Computed values

| Formula | Space group | experimental value | Functional | ⟨ω_ph⟩ (r2SCAN+U) [cm-1] | Highest lattice vibrational frequency from r2SCAN with a Hubbard U correction [cm-1] | Phonon zero-point energy E_ZP from r2SCAN with a Hubbard U correction [meV/atom] | Phonon heat capacity at 298 K in the harmonic approximation (r2SCAN+U) [J/(mol K)] |
|---|---|---|---|---|---|---|---|
| alpha-Sr2VO4 | I4/mmm | heat capacity 158 J/(mol K) (280.4 K, quoted from the authors' unpublished work) | harmonic phonons (r²SCAN+U, with PBE+U's Born charges) | 300 | 773 | 55.9 | 143.5 |